DFT results

[r2SCAN meta-GGA] niobium(III) nitride (I4₁md): K0 = 331 GPa [expt.: NbN (hexagonal epsilon-NbN, P63/mmc): bulk modulus = 373.3 GPa (ceramic, 300 K, ultrasonic interferometry)]